DFT results

formula, symmetry, expt., functional, result
Ir₂Ru, "P3̄m1, #164", -, GGA-PBEsol, frequency of the lowest Γ-point optical mode (negative values denote imaginary frequencies) 94.33 cm^-1; mean linear thermal expansivity at 300 K 6.246 ×10⁻⁶ K⁻¹; α⊥c(300 K) 6.105 ×10⁻⁶ K⁻¹; linear expansion coefficient α∥c at 300 K 6.528 ×10⁻⁶ K⁻¹; mean Gruneisen parameter ⟨γ⟩ (300 K) 2.422; constant-pressure heat capacity (Cp) at 300 K 73.92 J/(mol K)
SnZr₂, "I4/mmm, #139", -, GGA-PBEsol, frequency of the lowest Γ-point optical mode (negative values denote imaginary frequencies) 158.4 cm^-1; mean linear thermal expansivity at 300 K 8.541 ×10⁻⁶ K⁻¹; mean Gruneisen parameter ⟨γ⟩ (300 K) 1.510; constant-pressure heat capacity (Cp) at 300 K 74.28 J/(mol K); entropy (298.15 K) 108.93 J/(mol K)
NbW3, P4/mmm, -, GGA-PBEsol, frequency of the lowest Γ-point optical mode (negative values denote imaginary frequencies) 151.1 cm^-1; mean linear thermal expansivity at 300 K 4.527 ×10⁻⁶ K⁻¹; mean Gruneisen parameter ⟨γ⟩ (300 K) 1.601; constant-pressure heat capacity (Cp) at 300 K 95.64 J/(mol K); entropy (298.15 K) 126.60 J/(mol K)
AgPdYMg, "F4̄3m, #216", -, PET-OMAD-S (machine-learned potential), frequency of the lowest Γ-point optical mode (negative values denote imaginary frequencies) 73.11 cm^-1; mean linear thermal expansivity at 300 K 18.01 ×10⁻⁶ K⁻¹; mean Gruneisen parameter ⟨γ⟩ (300 K) 2.120; constant-pressure heat capacity (Cp) at 300 K 99.44 J/(mol K); entropy (298.15 K) 168.24 J/(mol K)
Cu₃Pt, "P6₃/mmc, #194", -, r²SCAN, frequency of the lowest Γ-point optical mode (negative values denote imaginary frequencies) 71.18 cm^-1; mean linear thermal expansivity at 300 K 12.45 ×10⁻⁶ K⁻¹; α⊥c(300 K) 11.45 ×10⁻⁶ K⁻¹; linear expansion coefficient α∥c at 300 K 14.45 ×10⁻⁶ K⁻¹; mean Gruneisen parameter ⟨γ⟩ (300 K) 2.205; constant-pressure heat capacity (Cp) at 300 K 98.12 J/(mol K)
platinum disulfide (PtS₂), "Fd3̄m, #227", "PtS2 (Cd(OH)2 type, P-3m1): linear thermal expansion coefficient 2.3 10⁻⁶/K (powder, along a, 293 to 835 K, high-temperature X-ray diffraction); PtS2 (P-3m1): heat capacity 15.75 cal/(mol K) (298 K), standard entropy 74.7 J/(mol K) (298 K)", r²SCAN, frequency of the lowest Γ-point optical mode (negative values denote imaginary frequencies) 94.09 cm^-1; mean linear thermal expansivity at 300 K 4.247 ×10⁻⁶ K⁻¹; mean Gruneisen parameter ⟨γ⟩ (300 K) 0.439; constant-pressure heat capacity (Cp) at 300 K 65.64 J/(mol K); entropy (298.15 K) 75.30 J/(mol K)
indium vanadate (InVO₄), "Cmcm, #63", -, r²SCAN, frequency of the lowest Γ-point optical mode (negative values denote imaginary frequencies) 107.6 cm^-1; mean linear thermal expansivity at 300 K 4.727 ×10⁻⁶ K⁻¹; mean Gruneisen parameter ⟨γ⟩ (300 K) 0.506; constant-pressure heat capacity (Cp) at 300 K 110.04 J/(mol K); entropy (298.15 K) 114.18 J/(mol K)
Ga₆PAs₄Sb, "Pmm2, #25", -, r²SCAN, frequency of the lowest Γ-point optical mode (negative values denote imaginary frequencies) 32.26 cm^-1; mean linear thermal expansivity at 300 K 5.583 ×10⁻⁶ K⁻¹; mean Gruneisen parameter ⟨γ⟩ (300 K) 0.721; constant-pressure heat capacity (Cp) at 300 K 277.9 J/(mol K); entropy (298.15 K) 393.7 J/(mol K)
PtTa, "Pmma, #51", -, PET-OMAD-S (machine-learned potential), frequency of the lowest Γ-point optical mode (negative values denote imaginary frequencies) 72.04 cm^-1; mean linear thermal expansivity at 300 K 7.582 ×10⁻⁶ K⁻¹; mean Gruneisen parameter ⟨γ⟩ (300 K) 2.290; constant-pressure heat capacity (Cp) at 300 K 48.94 J/(mol K); entropy (298.15 K) 75.88 J/(mol K)
RhAl3, Cmcm, -, GGA-PBEsol, frequency of the lowest Γ-point optical mode (negative values denote imaginary frequencies) 126.3 cm^-1; mean linear thermal expansivity at 300 K 12.84 ×10⁻⁶ K⁻¹; mean Gruneisen parameter ⟨γ⟩ (300 K) 2.043; constant-pressure heat capacity (Cp) at 300 K 92.48 J/(mol K); entropy (298.15 K) 105.44 J/(mol K)
distrontium cuprate (Sr₂CuO₃), "Immm, #71", -, PET-OMAD-S (machine-learned potential), frequency of the lowest Γ-point optical mode (negative values denote imaginary frequencies) 117.3 cm^-1; mean linear thermal expansivity at 300 K 12.95 ×10⁻⁶ K⁻¹; mean Gruneisen parameter ⟨γ⟩ (300 K) 1.545; constant-pressure heat capacity (Cp) at 300 K 132.24 J/(mol K); entropy (298.15 K) 149.58 J/(mol K)
MgSO4, Cmcm, "linear thermal expansion coefficient 12.5 10⁻⁶/K (300 K, neutron powder diffraction); MgSO4 (orthorhombic): standard entropy 91.6 J/(mol K) (298 K); MgSO4 (phase not stated): heat capacity 23.06 cal/(mol K) (298 K)", r²SCAN, frequency of the lowest Γ-point optical mode (negative values denote imaginary frequencies) 156.9 cm^-1; mean linear thermal expansivity at 300 K 11.98 ×10⁻⁶ K⁻¹; mean Gruneisen parameter ⟨γ⟩ (300 K) 1.114; constant-pressure heat capacity (Cp) at 300 K 95.40 J/(mol K); entropy (298.15 K) 85.44 J/(mol K)
BaAs₂Sb, "C2/m, #12", -, r²SCAN, frequency of the lowest Γ-point optical mode (negative values denote imaginary frequencies) 20.98 cm^-1; mean linear thermal expansivity at 300 K 15.00 ×10⁻⁶ K⁻¹; mean Gruneisen parameter ⟨γ⟩ (300 K) 1.201; constant-pressure heat capacity (Cp) at 300 K 98.12 J/(mol K); entropy (298.15 K) 176.88 J/(mol K)
NiIrScMg, "F4̄3m, #216", -, r²SCAN, frequency of the lowest Γ-point optical mode (negative values denote imaginary frequencies) 144.3 cm^-1; mean linear thermal expansivity at 300 K 10.46 ×10⁻⁶ K⁻¹; mean Gruneisen parameter ⟨γ⟩ (300 K) 1.704; constant-pressure heat capacity (Cp) at 300 K 94.44 J/(mol K); entropy (298.15 K) 123.16 J/(mol K)
HfSc₂MgO₆, "R3̄, #148", -, GGA-PBEsol, frequency of the lowest Γ-point optical mode (negative values denote imaginary frequencies) 134.6 cm^-1; direction-averaged optical dielectric constant 4.145; mean linear thermal expansivity at 300 K 6.569 ×10⁻⁶ K⁻¹; mean Gruneisen parameter ⟨γ⟩ (300 K) 0.822; constant-pressure heat capacity (Cp) at 300 K 191.0 J/(mol K); entropy (298.15 K) 169.7 J/(mol K)
BiInTe₂, "R3m, #160", -, PET-OMAD-S (machine-learned potential), frequency of the lowest Γ-point optical mode (negative values denote imaginary frequencies) 48.77 cm^-1; mean linear thermal expansivity at 300 K 18.21 ×10⁻⁶ K⁻¹; mean Gruneisen parameter ⟨γ⟩ (300 K) 1.205; constant-pressure heat capacity (Cp) at 300 K 100.68 J/(mol K); entropy (298.15 K) 218.76 J/(mol K)
PdMoTi₂, "Fm3̄m, #225", -, PET-OMAD-S (machine-learned potential), frequency of the lowest Γ-point optical mode (negative values denote imaginary frequencies) 188.3 cm^-1; mean linear thermal expansivity at 300 K 8.886 ×10⁻⁶ K⁻¹; mean Gruneisen parameter ⟨γ⟩ (300 K) 1.799; constant-pressure heat capacity (Cp) at 300 K 94.20 J/(mol K); entropy (298.15 K) 118.12 J/(mol K)
Hf3TiCN3, Pm-3m, -, GGA-PBEsol, frequency of the lowest Γ-point optical mode (negative values denote imaginary frequencies) 151.7 cm^-1; mean linear thermal expansivity at 300 K 6.171 ×10⁻⁶ K⁻¹; mean Gruneisen parameter ⟨γ⟩ (300 K) 1.795; constant-pressure heat capacity (Cp) at 300 K 156.88 J/(mol K); entropy (298.15 K) 158.64 J/(mol K)
PbLiNa₂, "F4̄3m, #216", -, PET-OMAD-S (machine-learned potential), frequency of the lowest Γ-point optical mode (negative values denote imaginary frequencies) 98.12 cm^-1; mean linear thermal expansivity at 300 K 47.04 ×10⁻⁶ K⁻¹; mean Gruneisen parameter ⟨γ⟩ (300 K) 1.589; constant-pressure heat capacity (Cp) at 300 K 102.32 J/(mol K); entropy (298.15 K) 173.68 J/(mol K)
AuLaMgP₂, "P3m1, #156", -, r²SCAN, frequency of the lowest Γ-point optical mode (negative values denote imaginary frequencies) 64.48 cm^-1; mean linear thermal expansivity at 300 K 14.28 ×10⁻⁶ K⁻¹; α⊥c(300 K) 13.86 ×10⁻⁶ K⁻¹; linear expansion coefficient α∥c at 300 K 15.12 ×10⁻⁶ K⁻¹; mean Gruneisen parameter ⟨γ⟩ (300 K) 1.916; constant-pressure heat capacity (Cp) at 300 K 118.35 J/(mol K)
BaCa3Pd, Pm-3m, -, PET-OMAD-S (machine-learned potential), frequency of the lowest Γ-point optical mode (negative values denote imaginary frequencies) 44.07 cm^-1; mean linear thermal expansivity at 300 K 15.15 ×10⁻⁶ K⁻¹; mean Gruneisen parameter ⟨γ⟩ (300 K) 1.066; constant-pressure heat capacity (Cp) at 300 K 123.15 J/(mol K); entropy (298.15 K) 226.95 J/(mol K)
Al₂In₂PSb₃, "P4̄m2, #115", -, GGA-PBEsol, frequency of the lowest Γ-point optical mode (negative values denote imaginary frequencies) 40.94 cm^-1; mean linear thermal expansivity at 300 K 4.655 ×10⁻⁶ K⁻¹; mean Gruneisen parameter ⟨γ⟩ (300 K) 0.570; constant-pressure heat capacity (Cp) at 300 K 185.68 J/(mol K); entropy (298.15 K) 287.44 J/(mol K)
RhPt, "R3̄m, #166", -, PET-OMAD-S (machine-learned potential), frequency of the lowest Γ-point optical mode (negative values denote imaginary frequencies) 129.9 cm^-1; mean linear thermal expansivity at 300 K 10.50 ×10⁻⁶ K⁻¹; α⊥c(300 K) 10.10 ×10⁻⁶ K⁻¹; linear expansion coefficient α∥c at 300 K 11.30 ×10⁻⁶ K⁻¹; mean Gruneisen parameter ⟨γ⟩ (300 K) 3.148; constant-pressure heat capacity (Cp) at 300 K 49.04 J/(mol K)
InSc₄N₅, "Immm, #71", -, PET-OMAD-S (machine-learned potential), frequency of the lowest Γ-point optical mode (negative values denote imaginary frequencies) 122.6 cm^-1; mean linear thermal expansivity at 300 K 8.399 ×10⁻⁶ K⁻¹; mean Gruneisen parameter ⟨γ⟩ (300 K) 1.747; constant-pressure heat capacity (Cp) at 300 K 197.2 J/(mol K); entropy (298.15 K) 176.3 J/(mol K)